Computed values

KGdTa2O7 [P4/mmm] / r2SCAN / distance to the next valence band of its spin: 0.00 eV
Na2DyMoO8P [Ibca, No. 73] / r2SCAN / electron mass (along a): 2.6 m_e / electron mass (along c): 4.0 m_e / electron mass (along b): 47 m_e
Al2SrSiO3N2 [P212121, No. 19] / r2SCAN / vibrational free energy (50 K): 89 meV/atom / vibrational free energy (100 K): 88 meV/atom / vibrational free energy (200 K): 81 meV/atom / vibrational free energy (298 K): 68 meV/atom / vibrational free energy (600 K): -4 meV/atom / vibrational free energy (1000 K): -150 meV/atom
HfNaKCl6 [P-31c, No. 163] / r2SCAN+rVV10 / electron density of states mass: 18 m_e / effective density of conduction states at 300 K: 1.9e+21 per cm³ / distance to the next conduction band: 0.00 eV / hole mass: 14 m_e / hole density of states mass: 23 m_e / effective density of valence states at 300 K: 2.7e+21 per cm³
InGd2SbO7 [Imma, No. 74] / r2SCAN / field gradient Vzz (In): 10.9 ×10²¹ V/m² / field gradient's asymmetry (In): 0.71 / quadrupole coupling size (In): 204 MHz / highest NQR line (In): 32.6 MHz / field gradient Vzz (Sb): 11.7 ×10²¹ V/m² / field gradient's asymmetry (Sb): 0.37
ZnCN2 [R-3m] / HSE06 / onset of strong absorption (10 per μm): 5.410 eV / reflectance at 589 nm: 13.16 % / refractive index at 589 nm: 2.139 / extinction coefficient at 589 nm: 0.000 / refractive index at 193 nm: 2.496 / extinction coefficient at 193 nm: 1.639
HoPO4 [I41/amd], (110) surface, 4.9 Å film / HSE06 / largest spin moment on one atom: 3.947 μB
Ti2AlSr3O9 [P-3m1, No. 164] / HSE06 / computed band gap: 0.00 eV
Ca2GeSi [P21/m, No. 11] / r2SCAN / colour CIELAB (L*): 70 / colour CIELAB (a*): -5 / colour CIELAB (b*): -4 / colour CIELAB (C*): 6
Li5Rb2B7O14 [Ama2, No. 40] / HSE06 / computed band gap: 6.14 eV
Cd2Pb4Se3S3 [P1] / PBEsol / volume: 25.1 Å³/atom
Bi2La6SbSe3 [C2/m, No. 12] / r2SCAN+rVV10 / plasma frequency: 3.26 eV / rms Fermi velocity: 5.30 ×10⁵ m/s / resistivity times mean free path: 25.5 ×10⁻¹⁶ Ω m² / lowest plasma frequency: 3.12 eV / highest plasma frequency: 3.51 eV / resistivity times mean free path along best axis: 22.1 ×10⁻¹⁶ Ω m²
Sc2Ge [Pnma] / r2SCAN / volume: 20.2 Å³/atom
K2BaOsO4 [I-4m2] / r2SCAN / effective density of valence states at 300 K: 1.3e+21 per cm³ / distance to the next valence band of its spin: 0.00 eV / distance to the valence top of the other spin: 1.36 eV
Sr2RaSe3 [P-3m1, No. 164] / r2SCAN / volume: 33.8 Å³/atom
Ni15VSi4 [P4/mmm, No. 123] / r2SCAN / resistivity times mean free path along worst axis: 84.5 ×10⁻¹⁶ Ω m²
C7H10OS4Si [P-1, No. 2] / r2SCAN+rVV10 / electron density of states mass: 4.4 m_e / effective density of conduction states at 300 K: 2.3e+20 per cm³ / distance to the next conduction band: 0.05 eV / hole mass: 4.4 m_e / hole density of states mass: 5.5 m_e / effective density of valence states at 300 K: 3.2e+20 per cm³
BaFe2Nb2P6O24 [P21/c, No. 14] / r2SCAN+U / field gradient Vzz (Ba): -26.3 ×10²¹ V/m² / field gradient's asymmetry (Ba): 0.03 / quadrupole coupling size (Ba): 150 MHz / highest NQR line (Ba): 75.0 MHz / field gradient Vzz (Fe): -0.55 ×10²¹ V/m² / field gradient's asymmetry (Fe): 0.70
RhCaSb2 [R3m, No. 160] / r2SCAN+rVV10 / interband ε2 (3 eV): 9.1 / interband ε2 (5 eV): 8.3
TiO2 [P-31m] / r2SCAN+U / shear modulus: 131 GPa / Young's modulus: 331 GPa [observed: TiO2 (rutile, P42/mnm): shear modulus 108.1 GPa; TiO2 (tetragonal): Young's modulus 287 GPa (293 K, polycrystal average from single-crystal data)]
Au3Li4F12 [Im-3, No. 204] / r2SCAN / sizes of spin moments (with spin-orbit coupling, Au): 0.18 μB / net spin moment (with spin-orbit coupling): 0.98 μB per formula unit
MoSeS [P-3m1, No. 164] / HSE06 / computed band gap: 1.29 eV [observed: MoSeS (Janus 1H monolayer, P3m1): optical gap 1.75 eV (monolayer, 77 K, photoluminescence)]
Al4NP3 [R3m] / PBEsol / hole mass (harmonic mean over directions): 0.352 m_e / shear modulus (Hill average): 44.14 GPa / Young's modulus (Hill average): 115.1 GPa / elastic constant C11: 152.5 GPa / elastic constant C12: 69.25 GPa
CuSmP2 [I4/mmm, No. 139] / r2SCAN + spin-orbit coupling (remark: The undoped crystal's own electrons and holes change the coefficient by 10 μV/K or more up to 10²¹ per cm³ at 300 K, up to 10²¹ at 600 K and up to 10²¹ at 900 K, and the second set's often at heavier doping and lower temperature too. Those values, of which some even have their sign reversed, hang on the overlap, and on giving electrons and holes the same relaxation time. r2SCAN can close a real gap. In the DFT code and without spin-orbit coupling, HSE06 gives these bands no gap) / undoped conductivity over relaxation time (a, 300 K): 760 ×10¹⁸ per Ω m s / undoped conductivity over relaxation time (a, 600 K): 740 ×10¹⁸ per Ω m s / undoped conductivity over relaxation time (a, 900 K): 720 ×10¹⁸ per Ω m s / undoped conductivity over relaxation time (c, 300 K): 34 ×10¹⁸ per Ω m s / undoped conductivity over relaxation time (c, 600 K): 35 ×10¹⁸ per Ω m s / undoped conductivity over relaxation time (c, 900 K): 35 ×10¹⁸ per Ω m s
SnPd2Ni2Si [P4mm, No. 99] / r2SCAN / electrons per atom (filled shells, Sn 5p): 2.8 / band centre from the Fermi level (filled shells, Sn 5p): -4.34 eV / electrons per atom (filled shells, Si 3p): 2.9 / band centre from the Fermi level (filled shells, Si 3p): -4.97 eV
FeRh2Pt [Pmm2] / r2SCAN / electrons per atom (filled shells, Fe 3d): 6.4 / band centre from the Fermi level (filled shells, Fe 3d): -3.58 eV / electrons per atom (filled shells, Rh 4d): 8.2 / band centre from the Fermi level (filled shells, Rh 4d): -2.93 eV / electrons per atom (filled shells, Pt 5d): 8.9 / band centre from the Fermi level (filled shells, Pt 5d): -3.87 eV
C15 Pt2Eu / r2SCAN / mean Bader charge (Eu): 1.35 e / mean Bader charge (Pt): -0.68 e
Al4Co5V [P4/mmm, No. 123] / r2SCAN / plasma frequency: 2.50 eV / rms Fermi velocity: 2.30 ×10⁵ m/s / resistivity times mean free path: 21.1 ×10⁻¹⁶ Ω m² / lowest plasma frequency: 1.90 eV / highest plasma frequency: 2.75 eV / resistivity times mean free path along best axis: 17.8 ×10⁻¹⁶ Ω m²
rutile FeF2 / r2SCAN+D4 / formation energy: -2.40 eV/atom [observed: formation enthalpy -711.3 kJ/mol (298 K)]
La2MgPt2 [P4/mbm] / r2SCAN / wavelength (dip in reflectance): 540 nm / reflectance (dip in reflectance): 40 %
SmDyCF2 [P3m1] / r2SCAN / nearest neighbours (Dy–F): 2.37 Å / nearest neighbours (Sm–F): 2.45 Å / nearest neighbours (Dy–C): 2.54 Å
Ru2InBa3O9 [P-3m1, No. 164] / r2SCAN / magnetic moment: 0.00 μB/atom